Calculated properties

## Au2 Ba1 Bi1 Sb1 (#11)
r2SCAN+rVV10 results
states at Fermi level with spin-orbit coupling: 0.32 per eV per atom

## H1 Mn1 O9 Pb2 V2 (#11)
r2SCAN+U shifted to the HSE06 gap results
refractive index at long wavelengths: 2.18
electronic permittivity: 4.73
refractive index at 589 nm: 2.25
birefringence at long wavelengths: 0.138
birefringence at 589 nm: 0.152
onset of direct absorption at 1 per μm: 3.29 eV

## Mo2 Se4 Te2 W1 (#156)
r2SCAN+rVV10 results
calculated least direct gap: 0.52 eV
calculated band gap with spin-orbit coupling: 0.29 eV

## Sr2CaPt7Al2 (R-3m)
r2SCAN results
bulk modulus: 129 GPa

## full-Heusler Fe$_{2}$TaAl
r2SCAN results
volume: 13 Å³/atom

## Ni3Fe (I4/mmm)
PBEsol results
volume: 11 Å³/atom
experiment: Ni3Fe (Pm-3m): volume = 11.14 Å³/atom (diffraction)

## CaAlSiN3 (P21)
r2SCAN shifted to the HSE06 gap results
onset of direct absorption at 1 per μm: 5.21 eV
calculated onset above band gap: 0.47 eV
onset of direct absorption at 10 per μm: 5.84 eV
direct absorption at 589 nm: 0.00 per μm
efficiency of an ideal solar cell 0.5 μm thick by direct absorption: 0.0 %

## ZnCoO(PO4) (P-1)
r2SCAN+U results
energy above hull: 49 meV/atom
density: 4.55 g/cm³

## Cr2 Mg1 Se8 V2 (#44)
time-dependent r2SCAN results
main peak of electron energy loss by TDDFT: 19.7 eV

## Ta2PdS5 (C2/m)
r2SCAN results
interband ε2 (3 eV): 8.0
interband ε2 (5 eV): 9.0

## K2PmSmSe4 (P2/m)
r2SCAN+rVV10 shifted to the HSE06 gap results
refractive index at 589 nm (perpendicular to the ab plane): 2.33
refractive index at 589 nm (along b): 2.52
refractive index at 589 nm (along a): 2.52

## O4 P1 Tl3 (#173)
r2SCAN results
electrons per atom (filled shells, Tl 6s): 1.7
band centre from the valence band top (filled shells, Tl 6s): -3.26 eV
electrons per atom (filled shells, Tl 6p): 0.7
band centre from the valence band top (filled shells, Tl 6p): -2.98 eV
electrons per atom (filled shells, P 3p): 1.1
band centre from the valence band top (filled shells, P 3p): -5.40 eV

## Sc2 Se3 (#70), cobalt replacing scandium (CoSc), 16g site at (0.12, 0.12, 0.04), under growth conditions most favorable to the defect
r2SCAN with HSE06 band edges results
formation energy with Fermi level in mid gap: 0.89 eV

## Ca2 Eu1 Sn4 (#71)
HSE06 results
volume: 31 Å³/atom

## junction between KSb0.75Nb0.25O3 and Bi0.5Y0.5ScO3, pseudomorphic on KSb0.75Nb0.25O3(001)
a dielectric-dependent hybrid + spin-orbit coupling results
remark: this method failed a lab check: barrier for electrons
electron barrier from the first layer into the second: 2.467 eV

## GdSiTe3 (R-3)
r2SCAN+rVV10 results
distance to the next valence band of its spin: 0.00 eV

## amorphous Fe$_{55}$B$_{21}$Co$_{12}$Mo$_{12}$
r2SCAN results
remark: a learned potential made the glass
density: 7.863 g/cm³
mean coordination: 12.13
mean bond length: 2.500 Å
formation energy: 0.070 eV/atom

## Ir1 Os1 V1 Zn1 (#216), hydrogen interstitial defect (H$_{i}$)
r2SCAN results
binding energy of one added H atom: -1.14 eV
volume that one added H atom takes up: 3.5 Å³

## Bi1 O12 Pu3 Rb4 (#139)
r2SCAN results
net spin moment (with spin-orbit coupling): 4.71 μB per formula unit

## EuCu4Al8 (I4/mmm)
r2SCAN results
mean Bader basin volume (Eu): 18.3 Å³
mean Bader basin volume (Cu): 18.2 Å³
mean Bader basin volume (Al): 13.3 Å³

## O3 Pb1 Zr1 (#167)
r2SCAN results
gap slope with pressure: 2.3 meV/GPa
calculated gap slope with log volume: -0.39 eV
calculated least direct gap slope with log volume: -0.39 eV
hydrostatic bulk modulus: 167 GPa
experiment: O3 Pb1 Zr1 (Pbam): bulk modulus = 102 GPa

## Ir2CoGa (P4/mmm)
r2SCAN results
nearest neighbours (Ir–Co): 2.59 Å
nearest neighbours (Ir–Ga): 2.59 Å

## Cu1 O8 P2 Te1 (#11)
r2SCAN results
volume: 13 Å³/atom

## Ag1 Cs1 F5 Rb2 (#71)
HSE06 results
calculated band gap: 1.0 eV

## Ge6 Rh7 Sc4 (#229), neutral rhodium monovacancy (VRh), in the rhodium-rich limit
r2SCAN results
formation energy: 2.2 eV

## Ge4 Hf4 Mo3 Ta1 (#6)
BEEF-vdW results
density of states within about 0.4 eV of the Fermi level: 0.376 states/eV per atom
energy of mixing from HfMoGe and HfTaGe in the Pnma structure: -21.93 meV/atom

## ordered Na$_{0.75}$Li$_{0.25}$PtAsS$_{2}$ (#1)
rev-vdW-DF2 results
formation energy: -0.6 eV/atom

## Al5 Au1 Pt1 Sr1(103) slab (#44), top layer Pt, then 2 Al
r2SCAN results
work function: 4.0 eV

## Ir1 La2 O6 Pd1 (#14)
r2SCAN results
largest atomic moment: 0.52 μB
magnetisation: 0.00 T
lead of parallel spins over the best other order: -4 meV per magnetic atom

## Hf1 Mg2 Rh4 Sn1 (#123)
r2SCAN results
electrons per atom (filled shells, Sn 5p): 3.0
band centre from the Fermi level (filled shells, Sn 5p): -4.26 eV

## MgTiZnGa (Pmmm)
r2SCAN results
shear modulus: 63.3 GPa
Young's modulus: 154 GPa
Poisson ratio: 0.22
density: 5.36 g/cm³
hydrostatic bulk modulus: 90.1 GPa
universal anisotropy index: 0.70

## Ca3 Fe2 O12 Si1 Zr2 (#142)
r2SCAN+U results
distance to the next valence band of its spin: 0.00 eV